Calculated properties

Q: What does DFT-HSE06 give for the (10-11) LiMg2RuH7 surface [P6_3/mmc] (terminated by MgH3 (out of LiMgH3) over H (out of MgH2), Ru, MgH (out of MgH2) and LiMgH3, from the bulk band edges)?
A: The surface electron affinity is 1.81 eV.

Task: estimate the r2SCAN+rVV10 shifted to the HSE06 gap result for Rb3Tb3TeS8 [R-3m] (remark: 4f levels left out).
Answer: calculated onset above band gap 0.14 eV, onset of direct absorption at 10 per μm 2.69 eV, direct absorption at 589 nm 0.00 per μm and efficiency of an ideal solar cell 0.5 μm thick by direct absorption 9.3 %

Q: What does r2SCAN+rVV10 with HSE06 band edges give for HfNCl on ZrNI?
A: The electron barrier from the lower sheet into the upper is 0.087 eV.

Task: estimate the DFT-r2SCAN result for NbMnNi6 [P4/mmm].
Answer: elastic constant (C11) 292 GPa, elastic constant (C12) 160 GPa, elastic constant (C13) 162 GPa, elastic constant (C33) 288 GPa, elastic constant (C44) 132 GPa and elastic constant (C66) 128 GPa

Q: What does r2SCAN+rVV10 give for LaAtBr [Cmcm]?
A: The states at the Fermi level per eV per atom of its element (La 5d) is 0.84, the states at the Fermi level per eV per atom of its element (La 4f) is 0.092, the states at the Fermi level per eV per atom of its element (At 6p) is 0.017 and the states at the Fermi level per eV per atom of its element (Br 4p) is 0.029.

Task: estimate the DFT-PBEsol result for Mg2ScCd [I4/mmm].
Answer: energy of formation -0.15 eV/atom

Task: estimate the DFT-r2SCAN result for La3PdAu2 [Cmmm].
Answer: wavelength (dip in reflectance) 720 nm and reflectance (dip in reflectance) 47 %

Task: estimate the r2SCAN+rVV10 result for trigonal Sb2Te(0001) grown on rhombohedral KLaO2(10-14), lattice match 2.
Answer: shortest distance across 3.09 Å and interface dipole 0.803 eV

Q: What does DFT-r2SCAN give for Y8GeP3Se4 [R-3m]?
A: The permittivity at 633 nm (ε1) is 4.7 and the permittivity at 633 nm (ε2) is 5.4.

Task: estimate the r2SCAN with HSE06 band edges result for a vanadium antisite on the Cu site in Cu3VTe3S [R3m] (in the growth that favours it most).
Answer: formation energy with Fermi level in mid gap 1.78 eV

Q: What does r2SCAN+U give for Na2MnO2 [C2/c]?
A: The mean Bader charge (Na) is 0.84 e, the mean Bader charge (Mn) is 1.33 e and the mean Bader charge (O) is -1.51 e.

Q: What does DFT-HSE06 give for the Eu_Sr defect in amorphous strontium-titanium-oxygen (20 at.% Sr, 20 at.% Ti and 60 at.% O) (mean over sites) (remark: this method failed its lab check; a learned potential made the glass; the carrier often lies away from the defect)?
A: The transition level above valence band (0/-1) is 4.04 eV and the transition level below conduction band (0/-1) is 0.77 eV.

Q: What does DFT-r2SCAN give for Mg3InGa7 [Cmcm]?
A: The electrons per atom (filled shells, Ga 4p) is 2.3 and the band centre from the Fermi level (filled shells, Ga 4p) is -3.55 eV.

Task: estimate the r2SCAN+rVV10 result for cubic NaCl(100) grown on cubic AlAs(100).
Answer: work of separation 0.474 J/m², shortest distance across 2.82 Å and interface dipole -2.38 eV

Q: What does DFT-r2SCAN give for LaSc5 [R32]?
A: The states at the Fermi level is 1.42 per eV per atom.

Q: What does DFT-r2SCAN give for CaYAsS [R3m]?
A: The energy of formation is -2.05 eV/atom.

Q: What does PET-MAD-S 1.6+D3(BJ) (machine-learned potential) give for BeCd3Zn6S10 [Pm]?
A: The bulk modulus is 73 GPa.

Q: What does DFT-r2SCAN give for Sc4Ru2Sn5 [P2/m]?
A: The elastic constant (C44) is 40.1 GPa, the elastic constant (C55) is 45.1 GPa, the elastic constant (C66) is 45.4 GPa, the elastic constant (C15) is -11.4 GPa, the elastic constant (C25) is 1.0 GPa and the elastic constant (C35) is -4.0 GPa.

Task: estimate the r2SCAN+U shifted to the HSE06 gap result for MgCoTi(PO4)3 [R3c].
Answer: onset of direct absorption at 1 per μm 3.08 eV, calculated onset above band gap 0.04 eV, onset of direct absorption at 10 per μm 3.21 eV, direct absorption at 589 nm 0.00 per μm and efficiency of an ideal solar cell 0.5 μm thick by direct absorption 3.7 %

Q: What does TM give for YCr2Si2 [I4/mmm]?
A: The volume is 15.9 Å³/atom.

Task: estimate the DFT-r2SCAN result for Sr2PtSnO6 [P2_1/c].
Answer: shear modulus 71.1 GPa, Young's modulus 187 GPa, Poisson ratio 0.32, density 7.57 g/cm³, hydrostatic bulk modulus 168 GPa and universal anisotropy index 0.18

Q: What does r2SCAN+U give for Ca2Mn(BO3)2 [P-1]?
A: The energy above hull is 24 meV/atom and the density is 3.53 g/cm³.

Task: estimate the r2SCAN+rVV10 and r2SCAN result for ZnIn3AsTe4 [P1] (remark: signs depend on the cell's orientation).
Answer: piezoelectric stress coefficient (e31) 0.04 C/m², piezoelectric stress coefficient (e32) 0.03 C/m², piezoelectric stress coefficient (e33) -0.01 C/m², piezoelectric stress coefficient (e34) -0.03 C/m², piezoelectric stress coefficient (e35) 0.06 C/m² and piezoelectric stress coefficient (e36) 0.07 C/m²

Q: What does HISS+SOC give for BeZnI2Br2 [C2] (remark: doubtful: it includes the strain energy of another functional's geometry)?
A: The energy of mixing from BeZnI4 and BeZnBr4 in the I222 structure is 1.272 meV/atom.

Task: estimate the r2SCAN+rVV10 result for Y3GeTaCl5 [P21/m].
Answer: volume 25.1 Å³/atom

Task: estimate the DFT-PBEsol result for CdSb2 [P4_32_12] (remark: doubtful).
Answer: long-wavelength refractive index (mean over directions) 3.841

Q: What does DFT-r2SCAN give for SrP3 [C2/m]?
A: The shear modulus is 25.6 GPa, the Young's modulus is 65.8 GPa, the Poisson ratio is 0.29, the density is 3.36 g/cm³, the hydrostatic bulk modulus is 49.6 GPa and the universal anisotropy index is 3.7.

Q: What does a hybrid's calculation of manganese's light (HSE06 ΔSCF on r2SCAN+U's structure, scaled to measurement) give for CaCdBe2F8 [I-4m2]?
A: The energy of Mn²⁺'s emission is 2.63 eV.

Q: What does PBEsol + SOC give for Ca2Pt3Zn [R-3m]?
A: The phonon-limited resistivity at 300 K is 18.0 μΩ cm.

Task: estimate the DFT-r2SCAN result for YGeS [I4/mmm].
Answer: resistivity times mean free path along worst axis 175 ×10⁻¹⁶ Ω m²

Q: What does DFT-r2SCAN give for the neutral I_Ge defect in KGeO6I [P312] (54-atom cell)?
A: The mean outward shift of the defect site's first shell of neighbours is 0.182 Å and the largest shift of a host atom is 0.186 Å.

Task: estimate the DFT-r2SCAN result for Ba2CuZn2 [C2/m].
Answer: resistivity times mean free path along worst axis 31.0 ×10⁻¹⁶ Ω m²